First-principles data

According to r2SCAN+rVV10, Sr2Mg2Sb3 (C2/m) has a density of 4.49 g/cm³, a formation energy with respect to competing phases of 15 meV per atom and a cohesive energy of 3.25 eV/atom.

According to r²SCAN, Pd2Au5AgHg intermetallic (P-1, triclinic) (P-1 chemical order, 0% hetero-pairs) has a formation energy from the elements of -0.08 eV/atom.

At the PBE0 level, Mg2SiO4 (Cmc21) (at 5 GPa) shows a volume per atom of 8.4 Å^3/atom. In the lab, Mg2SiO4 (Pnma) at ambient pressure shows a volume of 10.33 Å³/atom (298 K, diffraction).

According to r²SCAN, AuBiAs (P3m1) has a Fermi-level density of states of 0.48 per eV per atom.

According to r2SCAN with HSE06 band edges, the N_O defect in La2O2Se (P-3m1, trigonal) has a (0/-) level relative to the valence band maximum of 0.82 eV and a (0/-) level's depth below the conduction band minimum of 2.56 eV.

At the r²SCAN level, ordered Sc0.5Al0.5N (Pmn21, orthorhombic) shows a wavenumber of the lowest-lying optical phonon at the Brillouin zone centre (negative if imaginary) of 173.0 1/cm, a lattice thermal conductivity (κ_xx + κ_yy + κ_zz)/3 at 300 K of 51.73 W/(m K) and an average lattice thermal conductivity of the isotopically pure crystal at 300 K of 51.76 W/(m K).

At the HSE level, the hafnium antimonide Hf3Sb (Pm-3n, cubic) shows a calculated energy band gap of 0.00 eV.

At the r²SCAN level, the (20-21) surface of nickel germanide NiGe (P6/mmm, hexagonal) (spin-restricted) shows a work function φ of 4.87 eV.

At the r2SCAN with HSE06 band edges level, the P_N defect in BaSi6N8 (Imm2, orthorhombic) (4c position, (x, y, z) = (0.22, 0, 0.54), growth chemical potentials minimizing the defect's E_form) (remark: further charges may be stable) shows a formation energy (E_F = E_g/2) of 2.11 eV.

At the DFT-LDA level, Mg3Hg4Se7 (R3m) (remark: doubtful: it includes the strain energy of another functional's geometry) shows a formation energy from the elements of -0.60 eV/atom.

According to r2SCAN with HSE06 band edges, Zr on Lu's site in Lu4Zr3O12 (P1) (site 1a at 0.09 0.55 0.25, in the growth that favours it most) (remark: further charges may be stable) has a formation energy (E_F = E_g/2) of -1.50 eV.

According to GGA-PBEsol, ordered Cd0.6Hg0.4Te (R3m, rhombohedral) has a wavenumber of the lowest-lying optical phonon at the Brillouin zone centre (negative if imaginary) of 18.38 1/cm, a lattice thermal conductivity (κ_xx + κ_yy + κ_zz)/3 at 300 K of 2.071 W/(m K), a lattice thermal conductivity perpendicular to the c axis at 300 K of 2.329 W/(m K) and an average lattice thermal conductivity of the isotopically pure crystal at 300 K of 2.089 W/(m K).

At the mBEEF level, LaAu2Al intermetallic (R-3m, rhombohedral) shows a volume per atom of 22.3 Å^3/atom.

According to r²SCAN, the (21-30) surface of calcium indium phosphide CaIn2P2 (P63/mmc, hexagonal) has a surface energy per unit area of 0.84 J/m².

According to r²SCAN, Li4BaSrCaSi2N6 (P1, triclinic) has a magnetization M of 0.00 μB per atom.

According to r²SCAN, SmCoAsO (P4/nmm, tetragonal) has a Co site magnetic moment without 4f moments of 0.62 μB.